Computed values

Crystal, Space group, Case, lab value, Functional, Remark, Result
orthorhombic CaVS3, "Pnma, #62", -, -, PBEsol+DMFT, -, Sommerfeld coefficient 22.435 mJ/(mol K²)
monoclinic Sr3Rh4Ga2, "C2/m, #12", -, -, r2SCAN, -, energy above the convex hull 32 meV/atom; atomisation energy per atom 4.18 eV per atom; DOS at the Fermi level 0.50 per eV per atom; γ_bare 10.62 mJ/(mol K²); volumetric mass density 6.77 g/cc
rhombohedral NiSe, "R-3m, #166", "2D form, 1 layer", -, PBEsol+DMFT, -, Sommerfeld coefficient 4.544 mJ/(mol K²)
monoclinic ZnMnTi(PO4)3, "Cc, #9", -, -, r2SCAN+U, -, phonon entropy S_ph(50 K) 23 J/(mol K); phonon entropy S_ph(100 K) 77 J/(mol K); phonon entropy S_ph(200 K) 196 J/(mol K); phonon entropy S_ph(298 K) 301 J/(mol K); phonon entropy S_ph(600 K) 542 J/(mol K); phonon entropy S_ph(1000 K) 751 J/(mol K)
monoclinic Lu2GeO5, "P21/c, #14", -, -, r2SCAN, -, phonon entropy S_ph(50 K) 12.8 J/(mol K); phonon entropy S_ph(100 K) 45.6 J/(mol K); phonon entropy S_ph(200 K) 112.0 J/(mol K); phonon entropy S_ph(298 K) 167.2 J/(mol K); phonon entropy S_ph(600 K) 287.2 J/(mol K); phonon entropy S_ph(1000 K) 384.0 J/(mol K)
trigonal Nb2C, "P-3m1, #164", -, Nb2C (phase not stated): heat capacity = 14.48 cal/(mol K) (298 K), "a learned potential, quasi-harmonic to first order, at constant pressure, without any electrons' part, on a structure that the potential relaxed and DFT didn't", -, constant-pressure heat capacity at 300 K from a machine-learning potential 58.8 J/(mol K)
β-CuI, "P-3m1, #164", -, "CuI (F-43m): standard entropy = 96.6 J/(mol K) (298.15 K, from the low-temperature data reported by King et al.)", r2SCAN+rVV10, -, phonon entropy S_ph(50 K) 19.8 J/(mol K); phonon entropy S_ph(100 K) 44.6 J/(mol K); phonon entropy S_ph(200 K) 76.0 J/(mol K); phonon entropy S_ph(298 K) 95.2 J/(mol K); phonon entropy S_ph(600 K) 129.6 J/(mol K); phonon entropy S_ph(1000 K) 155.0 J/(mol K)
rhombohedral Cs2YZn3F12, "R-3m, #166", -, -, r2SCAN, -, energy above the convex hull 20 meV/atom; atomisation energy per atom 4.13 eV per atom; DOS at the Fermi level 0.19 per eV per atom; γ_bare 8.3 mJ/(mol K²); volumetric mass density 4.35 g/cc
hexagonal PrMgPt, "P-62m, #189", -, -, r2SCAN, 4f levels left out, energy above the convex hull 0.0 meV/atom; DOS at the Fermi level 0.79 per eV per atom; γ_bare 5.58 mJ/(mol K²); volumetric mass density 8.68 g/cc; formation energy per atom including spin-orbit coupling -0.924 eV per atom
cubic ZnIr2S4, "Fd-3m, #227", -, -, r2SCAN, -, phonon entropy S_ph(50 K) 11.9 J/(mol K); phonon entropy S_ph(100 K) 46.2 J/(mol K); phonon entropy S_ph(200 K) 117.6 J/(mol K); phonon entropy S_ph(298 K) 175.0 J/(mol K); phonon entropy S_ph(600 K) 287.7 J/(mol K); phonon entropy S_ph(1000 K) 375.2 J/(mol K)
LaRhPtAl2, P4/nmm, -, -, r2SCAN, -, energy above the convex hull 21 meV/atom; atomisation energy per atom 5.57 eV per atom; DOS at the Fermi level 0.49 per eV per atom; γ_bare 5.80 mJ/(mol K²); volumetric mass density 8.53 g/cc; formation energy per atom including spin-orbit coupling -1.116 eV per atom
tetragonal Ta2Ag9Ni, "I4/mmm, #139", I4/mmm order with 56% unlike pairs, -, PBEsol+DMFT, -, Sommerfeld coefficient 13.93 mJ/(mol K²)
tetragonal Ni12SnSb3, "P4/mmm, #123", -, -, r2SCAN, -, energy above the convex hull 27 meV/atom; atomisation energy per atom 4.27 eV per atom; DOS at the Fermi level 0.76 per eV per atom; γ_bare 28.5 mJ/(mol K²); volumetric mass density 9.82 g/cc; formation energy per atom including spin-orbit coupling -0.100 eV per atom
rutile VO2, "P42/mnm, #136", -, -, PBEsol+DMFT, -, Sommerfeld coefficient 21.453 mJ/(mol K²)
CuZn13, C2/m, -, -, r2SCAN, -, energy above the convex hull 28 meV/atom; atomisation energy per atom 1.64 eV per atom; DOS at the Fermi level 0.24 per eV per atom; γ_bare 8.1 mJ/(mol K²); volumetric mass density 7.68 g/cc
Pt2HfGa, P63/mmc, -, -, r2SCAN, -, energy above the convex hull 0.0 meV/atom; atomisation energy per atom 6.22 eV per atom; DOS at the Fermi level 0.41 per eV per atom; γ_bare 3.92 mJ/(mol K²); volumetric mass density 15.59 g/cc; formation energy per atom including spin-orbit coupling -1.065 eV per atom
hexagonal Fe2Si, "P-62m, #189", at 6 GPa, -, PBEsol+DMFT, -, Sommerfeld coefficient 36.81 mJ/(mol K²)
orthorhombic Cr2O(PO4)2, "Pnma, #62", -, -, r2SCAN+U, -, energy above the convex hull 94 meV/atom; DOS at the Fermi level 0.14 per eV per atom; γ_bare 4.4 mJ/(mol K²); volumetric mass density 3.20 g/cc
tetragonal SrMg6Al2, "P4/mmm, #123", -, -, r2SCAN, -, energy above the convex hull 21 meV/atom; atomisation energy per atom 2.22 eV per atom; DOS at the Fermi level 0.35 per eV per atom; γ_bare 7.38 mJ/(mol K²); volumetric mass density 2.18 g/cc
trigonal La2GeI2, "P-3m1, #164", -, -, r2SCAN+rVV10, -, molar heat capacity at constant volume at 50 K 68.5 J/(mol K); molar heat capacity at constant volume at 100 K 104.5 J/(mol K); molar heat capacity at constant volume at 200 K 119.0 J/(mol K); molar heat capacity at constant volume at 298 K 122.0 J/(mol K); molar heat capacity at constant volume at 600 K 124.0 J/(mol K); molar heat capacity at constant volume at 1000 K 124.5 J/(mol K)
Fe4PdPt, F-43m, -, -, r2SCAN, -, energy above the convex hull 86 meV/atom; atomisation energy per atom 4.84 eV per atom; DOS at the Fermi level 0.47 per eV per atom; γ_bare 6.66 mJ/(mol K²); volumetric mass density 11.18 g/cc; formation energy per atom including spin-orbit coupling -0.092 eV per atom
ErHCl, R-3m, -, -, r2SCAN+rVV10, -, molar heat capacity at constant volume at 50 K 15.3 J/(mol K); molar heat capacity at constant volume at 100 K 33.0 J/(mol K); molar heat capacity at constant volume at 200 K 45.0 J/(mol K); molar heat capacity at constant volume at 298 K 50.4 J/(mol K); molar heat capacity at constant volume at 600 K 63.3 J/(mol K); molar heat capacity at constant volume at 1000 K 69.9 J/(mol K)
orthorhombic Sc2Ag3Sn3, "Pmmm, #47", -, -, r2SCAN, -, energy above the convex hull 57 meV/atom; atomisation energy per atom 3.62 eV per atom; DOS at the Fermi level 0.33 per eV per atom; γ_bare 6.24 mJ/(mol K²); volumetric mass density 7.73 g/cc; formation energy per atom including spin-orbit coupling -0.317 eV per atom
Ca2FeIr3Ga4, P-4m2, -, -, r2SCAN, -, energy above the convex hull 76 meV/atom; atomisation energy per atom 4.69 eV per atom; DOS at the Fermi level 0.40 per eV per atom; γ_bare 9.4 mJ/(mol K²); volumetric mass density 9.22 g/cc; formation energy per atom including spin-orbit coupling -0.521 eV per atom